Task: estimate the DFT-r2SCAN result for TiNiSi-type YPdAl.
Answer: volume 20 Å3/atom

Q: What does DFT (LDA) give for antifluorite Rb2Te (space group Fm-3m)?
A: The volume is 47 Å3/atom.

Task: estimate the r²SCAN+rVV10 result for Pb₂Bi₂HgTe₅ (space group P-3m1, no. 164).
Answer: volume 35 Å3/atom

Measurements on B (R-3m) find a volume of 7.32 Å³/atom (diffraction).
Q: What does DFT-PBEsol give for alpha-B (space group R-3m)?
A: The volume is 7 Å3/atom.

When KCoO2 (P4/nmm) is measured, the volume is 14.36 Å³/atom (diffraction).
Task: estimate the r²SCAN+rVV10 result for KCoO₂ (space group Cmcm, no. 63).
Answer: volume 17 Å3/atom

Task: estimate the HSEsol result for CsNbBr6 (space group R-3m).
Answer: volume 37 Å3/atom

Q: What does DFT-r2SCAN give for SrUON₂ (space group P4/mmm, no. 123)?
A: The volume is 16 Å3/atom.

Q: What does DFT-r2SCAN give for RbZr₃C₂O₂ (space group R-3m, no. 166)?
A: The volume is 14 Å3/atom.